Ca2AgCoF8 in No. 65
functional: r2SCAN+U
bulk modulus K: 70 GPa

ScMoO4 in No. 2
functional: r²SCAN
bulk modulus K: 179 GPa

MgZr2O5 in Cmcm
functional: r²SCAN
bulk modulus K: 154 GPa

MgGa2Te2Se2 in No. 5
functional: r2SCAN+rVV10
bulk modulus K: 36 GPa

TiV2O7 in No. 205
functional: r2SCAN+U
bulk modulus K: 68 GPa

ScCoRu in Imma
functional: r²SCAN
bulk modulus K: 158 GPa

Cu6AlSn in Pmm2
functional: r²SCAN
bulk modulus K: 138 GPa

Sc5Si3 in No. 193
functional: r2SCAN+rVV10
bulk modulus K: 94 GPa

Y4InZn in P4/mmm
functional: HSE06
bulk modulus K: 52 GPa

Nb6MoPt in No. 139
functional: r²SCAN
bulk modulus K: 204 GPa

1T-VSe2 in No. 164
functional: vdW-DF2
bulk modulus K: 31 GPa
measured: bulk modulus = 46.5 GPa (1T trigonal, 300 K, high-pressure powder x-ray diffraction)

ordered Ta0.5Nb0.5Au4 in No. 83
functional: MACE-MPA-0 (machine-learned potential)
bulk modulus K: 165 GPa